DFT results

alpha-FSY / r²SCAN / vibrational entropy (50 K): 3.6 J/(mol K) / vibrational entropy (100 K): 18.3 J/(mol K) / vibrational entropy (200 K): 51.3 J/(mol K) / vibrational entropy (298 K): 76.5 J/(mol K) / vibrational entropy (600 K): 125.7 J/(mol K) / vibrational entropy (1000 K): 163.2 J/(mol K)
tetragonal In₂Te₅ (I4/m) / r²SCAN+rVV10 / vibrational entropy (50 K): 69.3 J/(mol K) / vibrational entropy (100 K): 153.3 J/(mol K) / vibrational entropy (200 K): 262.5 J/(mol K) / vibrational entropy (298 K): 329.7 J/(mol K) / vibrational entropy (600 K): 450.1 J/(mol K) / vibrational entropy (1000 K): 539.0 J/(mol K)
Pt7In3 (C2/m) / r²SCAN / energy above hull: 38 meV/atom / cohesive energy: 5.14 eV/atom / states at Fermi level: 0.51 per eV per atom / unenhanced Sommerfeld coefficient: 12.0 mJ/(mol K²) / density: 17.21 g/cm³ / formation energy with spin-orbit coupling: -0.409 eV/atom
tetragonal Cu₁₂NiZn₃ (P4/mmm) / r²SCAN / energy above hull: 20 meV/atom / cohesive energy: 3.54 eV/atom / states at Fermi level: 0.33 per eV per atom / unenhanced Sommerfeld coefficient: 12.3 mJ/(mol K²) / density: 9.02 g/cm³
tetragonal BCo₂ (100) surface (I4/mcm), 4.9 Å slab / PBEsol+DMFT / electronic heat capacity coefficient γ: 53.04 mJ/(mol K²)
gamma-AlLiO₄Si / r²SCAN / isochoric heat capacity (50 K): 9.8 J/(mol K) / isochoric heat capacity (100 K): 34.3 J/(mol K) / isochoric heat capacity (200 K): 79.8 J/(mol K) / isochoric heat capacity (298 K): 109.9 J/(mol K) / isochoric heat capacity (600 K): 150.5 J/(mol K) / isochoric heat capacity (1000 K): 165.2 J/(mol K) [experiment: AlLiO4Si (β-eucryptite): heat capacity 113.3 J/(mol K) (298 K)]
orthorhombic Ag₄Si₂Sn₂Y₃ (Immm) / r²SCAN / energy above hull: 7 meV/atom / cohesive energy: 4.16 eV/atom / states at Fermi level: 0.23 per eV per atom / unenhanced Sommerfeld coefficient: 5.9 mJ/(mol K²) / density: 7.04 g/cm³ / formation energy with spin-orbit coupling: -0.549 eV/atom
orthorhombic AsCuPdSe₂ (Cmc2₁) / r²SCAN / energy above hull: 0.0 meV/atom / cohesive energy: 3.50 eV/atom / states at Fermi level: 0.35 per eV per atom / unenhanced Sommerfeld coefficient: 4.15 mJ/(mol K²) / density: 6.81 g/cm³
monoclinic ordered Ba₀.₅Sr₀.₅BiO₃ (P2₁) / r²SCAN / vibrational entropy (50 K): 16.5 J/(mol K) / vibrational entropy (100 K): 48.0 J/(mol K) / vibrational entropy (200 K): 103.0 J/(mol K) / vibrational entropy (298 K): 144.0 J/(mol K) / vibrational entropy (600 K): 225.0 J/(mol K) / vibrational entropy (1000 K): 287.5 J/(mol K)
tetragonal AlPd₉Ti₂ (P4/mmm) / r²SCAN / energy above hull: 1 meV/atom / cohesive energy: 4.82 eV/atom / states at Fermi level: 0.34 per eV per atom / unenhanced Sommerfeld coefficient: 9.5 mJ/(mol K²) / density: 10.19 g/cm³
B2 CuY / GGA-PBEsol / mean linear thermal expansion coefficient at 300 K: 13.00 10⁻⁶/K / mean Grüneisen parameter at 300 K: 1.482 / heat capacity at constant pressure at 300 K: 50.36 J/(mol K) / entropy at 298.15 K: 86.02 J/(mol K)
triclinic F₆SrW (P-1) / r²SCAN+U / isochoric heat capacity (50 K): 46.4 J/(mol K) / isochoric heat capacity (100 K): 96.0 J/(mol K) / isochoric heat capacity (200 K): 147.2 J/(mol K) / isochoric heat capacity (298 K): 169.6 J/(mol K) / isochoric heat capacity (600 K): 191.2 J/(mol K) / isochoric heat capacity (1000 K): 196.0 J/(mol K)
tetragonal Ni₂PtRh (I-4m2) / r²SCAN / energy above hull: 20 meV/atom / cohesive energy: 5.16 eV/atom / states at Fermi level: 0.89 per eV per atom / unenhanced Sommerfeld coefficient: 8.36 mJ/(mol K²) / density: 13.49 g/cm³ / formation energy with spin-orbit coupling: -0.057 eV/atom
rhombohedral Al₄CrPt₂ (R-3m) / r²SCAN / energy above hull: 0.0 meV/atom / cohesive energy: 5.08 eV/atom / states at Fermi level: 0.16 per eV per atom / unenhanced Sommerfeld coefficient: 2.59 mJ/(mol K²) / density: 8.52 g/cm³ / formation energy with spin-orbit coupling: -0.897 eV/atom
AlNb2Te4 (P21/c) / r²SCAN+rVV10 / energy above hull: 0.0 meV/atom / cohesive energy: 4.48 eV/atom / states at Fermi level: 0.37 per eV per atom / unenhanced Sommerfeld coefficient: 6.02 mJ/(mol K²) / density: 6.45 g/cm³ / formation energy with spin-orbit coupling: -0.577 eV/atom
RuCu4Ni4 (I4/mmm) / PBEsol+DMFT / electronic heat capacity coefficient γ: 80.469 mJ/(mol K²)
hexagonal CeCu₉Mg₂ (P6₃/mmc) / r²SCAN / energy above hull: 0.0 meV/atom / cohesive energy: 3.68 eV/atom / states at Fermi level: 0.48 per eV per atom / unenhanced Sommerfeld coefficient: 13.7 mJ/(mol K²) / density: 7.25 g/cm³ [experiment: Sommerfeld coefficient 160 mJ/(mol K²) (extrapolated to 0 K in the antiferromagnetic state, from the specific heat, on a single crystal)]
tetragonal Ca₂Ga₃Pt₄Sb (P-4m2) / r²SCAN / energy above hull: 57 meV/atom / cohesive energy: 4.68 eV/atom / states at Fermi level: 0.48 per eV per atom / unenhanced Sommerfeld coefficient: 11.2 mJ/(mol K²) / density: 10.06 g/cm³ / formation energy with spin-orbit coupling: -0.861 eV/atom
Fe3Ni2 (Immm) / r²SCAN / energy above hull: 37 meV/atom / cohesive energy: 4.71 eV/atom / states at Fermi level: 0.64 per eV per atom / unenhanced Sommerfeld coefficient: 7.50 mJ/(mol K²) / density: 8.29 g/cm³
melt-quenched amorphous Ga₁₄.₃Sn₉.₅In₇.₉Zn₇.₉O₆₀.₃ / r²SCAN+rVV10 (remark: a learned potential made the glass) / vibrational entropy at 300 K: 2.50 k_B per atom / zero-point energy: 66.1 meV/atom
cubic ordered Ba₀.₁₂₅Sr₀.₈₇₅FeO₃ (Pm-3m) / r²SCAN+U / energy above hull: 8 meV/atom / states at Fermi level: 0.12 per eV per atom / unenhanced Sommerfeld coefficient: 1.45 mJ/(mol K²) / density: 5.69 g/cm³
monoclinic CdHgMgS₃ (Cm) / r²SCAN / lowest optical phonon at the zone centre (negative if imaginary): 34.50 cm⁻¹ / mean linear thermal expansion coefficient at 300 K: 3.338 10⁻⁶/K / mean Grüneisen parameter at 300 K: 0.390 / heat capacity at constant pressure at 300 K: 137.16 J/(mol K) / entropy at 298.15 K: 213.06 J/(mol K)
monoclinic AuRhSb₆ (C2/m) / r²SCAN+rVV10 / energy above hull: 80 meV/atom / cohesive energy: 3.46 eV/atom / states at Fermi level: 0.50 per eV per atom / unenhanced Sommerfeld coefficient: 9.36 mJ/(mol K²) / density: 7.98 g/cm³ / formation energy with spin-orbit coupling: -0.160 eV/atom
hexagonal GeNi₆Zn (P-6m2) / PBEsol+DMFT / electronic heat capacity coefficient γ: 49.792 mJ/(mol K²)
Pd2Cu3Zn3 (Pmmm) / r²SCAN / energy above hull: 32 meV/atom / cohesive energy: 3.34 eV/atom / states at Fermi level: 0.32 per eV per atom / unenhanced Sommerfeld coefficient: 6.08 mJ/(mol K²) / density: 9.56 g/cm³
tetragonal Nb₇Ti (P4/mmm) / PBEsol+DMFT / electronic heat capacity coefficient γ: 37.688 mJ/(mol K²) [experiment: Nb0.875Ti0.125 (alloy, Im-3m): Sommerfeld coefficient 8.9 mJ/(mol K²)]
Ni2In3 with Au on 1 of 8 Ni sites and Pb on 6 of 12 In sites / r²SCAN (remark: it fails the test of stability) / volume change on forming from the elements: -5.36 % / heat of formation: 0.0069 eV/atom / energy above competing phases: 0.1530 eV/atom
triclinic Al₂Cu₂Se₆Zn (P1) / PBEsol+DMFT / electronic heat capacity coefficient γ: 15.28 mJ/(mol K²)
rhombohedral Mo₃S₄ (R-3) / r²SCAN with the coupling to phonons / Sommerfeld coefficient γ in r2SCAN, with any correction for spin-orbit coupling: 23.18 mJ/(mol K²) [experiment: Sommerfeld coefficient 28 mJ/(mol K²) for Mo6S8 (Chevrel, heat capacity)]
orthorhombic IrOSc₃ (Cmcm) / r²SCAN / energy above hull: 40 meV/atom / cohesive energy: 6.19 eV/atom / states at Fermi level: 0.68 per eV per atom / unenhanced Sommerfeld coefficient: 8.00 mJ/(mol K²) / density: 7.07 g/cm³ / formation energy with spin-orbit coupling: -1.778 eV/atom
NiZn / r²SCAN / volume change on forming from the elements: -7.31 % / heat of formation: -49.0 kJ/mol / energy above competing phases: -30 kJ/mol / Young's modulus: 187 GPa / bulk modulus: 170 GPa / shear modulus: 71 GPa
cubic BaO₁₂W₄ (Im-3m) / r²SCAN, harmonic / ratio of the lowest phonon gap's upper edge to its lower (1 if there is no gap) by r2SCAN: 1 / zero-point energy by r2SCAN: 69.2 meV per atom / vibrational entropy at 298 K by r2SCAN: 309 J/(mol K)